| Compound | Space group | System | observed | Method | Remark | Result |
|---|---|---|---|---|---|---|
| MnFe6Al3 | P21/m | - | - | r2SCAN | - | Mn 3d partial density of states at the Fermi level per eV per Mn atom 0.57; Fe 3d partial density of states at the Fermi level per eV per Fe atom 0.51; Al 3p partial density of states at the Fermi level per eV per Al atom 0.23 |
| silicon disulfide (010) covered by MgAl2C2(0001) | - | - | - | r2SCAN+rVV10 | - | work of separation 0.241 J/m2; shortest distance across the interface 3.00 Å; interface dipole barrier 0.242 eV |
| NpInCl5 | #15 | - | - | r2SCAN+rVV10 | - | effective electron mass at 10° to the c direction 15 m0 |
| UPb3Tl2Se6 | #12 | - | - | r2SCAN+rVV10 | - | theoretical electronic band gap 0.95 eV |
| SnAl2Te | #122 | - | - | r2SCAN | signs depend on the cell's orientation | SHG coefficient d14 -104 pm/V |
| Pb5P3O12Cl | #176 | - | - | r2SCAN | - | V_zz(P) 1.38 ×10²¹ V/m²; quadrupole asymmetry parameter for phosphorus 0.65; V_zz(Cl) 1.61 ×10²¹ V/m²; quadrupole asymmetry parameter for chlorine 0.00; absolute value of eQV_zz/h at the chlorine nucleus 3.19 MHz; highest Cl NQR frequency 1.60 MHz |
| ZnCuPb2O4 | #123 | - | - | vdW-DF-cx | doubtful: it includes the strain energy of another functional's geometry | enthalpy of formation -1.04 eV atom⁻¹ |
| FeSi4As4 | P1 | Ge on As's site, site 1a at 0.33 0.23 0.77 | - | r2SCAN with HSE06 band edges | further charges may be stable | transition level ε(0/−1) measured from the VBM 0.84 eV; transition level ε(0/−1) measured down from the CBM 0.90 eV |
| KSbF4 | #59 | - | - | r2SCAN shifted to the HSE06 gap | - | a-axis refractive index at 589 nm 1.60; refractive index at 589 nm for light polarized along b 1.60; index of refraction for c-polarized light (589 nm) 1.58 |
| CuPdBaSi | #160 | - | - | WC | doubtful: it includes the strain energy of another functional's geometry | enthalpy of formation -0.49 eV atom⁻¹ |
| Fe13Si3 | #221 | - | - | r2SCAN + spin-orbit coupling | - | spin magnetization 1.99 T |
| amorphous Si42.86N57.14 | - | Si-site Se (Se_Si) | - | HSE06 | this method missed its lab check in oxides; a learned potential made the glass | standard deviation of the site distribution of vertical levels for the +1 to 0 transition, referenced to the valence band top 0.57 eV; standard deviation of the site distribution of vertical levels for the -1 to 0 transition, referenced to the valence band top 0.44 eV |
| Zn6Cu3Mn | #11 | - | - | r2SCAN | - | magnetization M 0.00 μ_B/atom |
| Sr2AuSb | Fm-3m | holes | - | r2SCAN + spin-orbit coupling | The undoped crystal's own electrons and holes change the coefficient by 10 μV/K or more up to 10¹⁸ per cm³ at 600 K and up to 10¹⁹ at 900 K, and the second set's often at heavier doping and lower temperature too. Those values hang on the gap, and on giving electrons and holes the same relaxation time. r2SCAN usually makes a gap too narrow. HSE06 gives these bands a gap of 0.70 eV | maximum power factor per unit relaxation time (PF/τ) at 300 K 24 ×10¹⁰ W/(m K² s); maximum power factor per unit relaxation time (PF/τ) at 600 K 72 ×10¹⁰ W/(m K² s); maximum power factor per unit relaxation time (PF/τ) at 900 K 120 ×10¹⁰ W/(m K² s) |
| Cr2Na2O7 | #2 | - | - | r2SCAN | - | c_V(298 K) 0.777 J/g·K |
| Pd2TiMg | #225 | - | - | r2SCAN | - | volume 15.6 Å3/atom |
| bixbyite Sc2O3 | - | Sc vacancy defect next to O-site F (Vac_Sc–F_O) | - | HSE06 | - | total magnetisation (charge state -2) 0 μ_B |
| PuThNa2F8 | #119 | - | - | r2SCAN | - | enthalpy of formation -3.77 eV atom⁻¹ |
| ordered Mg0.25Hg0.25Zn0.5S | #121 | Zn-site Al (Al_Zn) | - | r2SCAN with HSE06 band edges | - | transition level ε(+1/0) measured from the VBM 2.65 eV; transition level ε(+1/0) measured down from the CBM 0.03 eV |
| Ca3WO6 | R-3 | - | Ca3WO6 (P21/c): volume = 12.91 Å³/atom (diffraction) | r2SCAN | - | volume 13.9 Å3/atom |
| LaTaO4 | Cmc21 | O 1s core level | - | HSE06 | - | binding energy below the valence band edge 526.31 eV |
| amorphous Fe67B27Ta6 | - | - | - | r2SCAN | a learned potential made the glass | harmonic c_V at 500 K 0.451 J/g·K; harmonic c_V at 600 K 0.461 J/g·K |
| Ta2PaB3O12 | #141 | (116)-oriented surface | - | r2SCAN | - | surface energy σ 0.66 J/m2 |
| AlTi3S6 | P-1 | - | - | r2SCAN shifted to the HSE06 gap | - | theoretical absorption edge offset above E_g 0.31 eV; absorption threshold for vertical transitions at α = 10 μm⁻¹ 0.89 eV; theoretical maximum power conversion efficiency of a 0.5 μm thick solar cell from direct absorption 12.5 % |
| PdCoTi2 | #123 | (102)-oriented surface, PdCoTi2 termination above PdCoTi2 | - | r2SCAN | - | sphere-integrated magnetic moment of the topmost cobalt atoms 1.13 μ_B |
| Mn3SnP4O16 | #6 | - | - | r2SCAN+U | - | E above hull 30 meV per atom; calculated density 3.84 g cm⁻³; formation energy per atom including spin-orbit coupling -2.313 eV atom⁻¹ |
| CaMgPtIn | Cmc21 | - | - | r2SCAN | - | shortest Mg–Pt distance 2.73 Å; shortest Pt–In distance 2.80 Å; shortest Ca–Pt distance 2.96 Å |
| MoSi2-type Ti2Pd | I4/mmm | - | - | r2SCAN | - | unscreened plasma frequency 4.6 eV; r.m.s. band velocity at the Fermi level 0.48 ×10⁶ m/s; D(E_F) including both spins 0.57 per eV per atom; electron-phonon coupling strength 0.30; transport electron-phonon coupling constant 0.29; phonon energy at which the cumulative transport electron-phonon coupling reaches half its total 13 meV |
| Al5NiFe4 | #123 | Ni-site Pt (Pt_Ni), substitution level 1/4 | - | PBEsol+DMFT | - | maximum long-time d-shell magnetic moment in the paramagnetic phase 0.692 μ_B; largest instantaneous d-shell moment m_inst 1.767 μ_B |
| CeB4O8H2Cl | #9 | - | - | r2SCAN+U | - | Cl a-axis RMS displacement at 298 K 0.112 Å; square root of the b-axis mean-square displacement of Cl at 298 K 0.122 Å; rms displacement of Cl along c at 298 K 0.093 Å |
| HgAgSr2 | #38 | - | - | r2SCAN | - | L* value 84; CIELAB a* 3; CIELAB b* 14; CIE 1976 a,b chroma 14 |
| TlCs2P | #44 | - | - | r2SCAN+rVV10 | - | per-atom electron population of the occupied Cs(5p) states 5.9; Cs 5p-band center vs. VBM (occupied states) -9.83 eV; per-atom electron population of the occupied Tl(6s) states 1.6; Tl 6s-band center vs. VBM (occupied states) -5.67 eV; per-atom electron population of the occupied Tl(6p) states 1.8; per-atom electron population of the occupied P(3p) states 4.2 |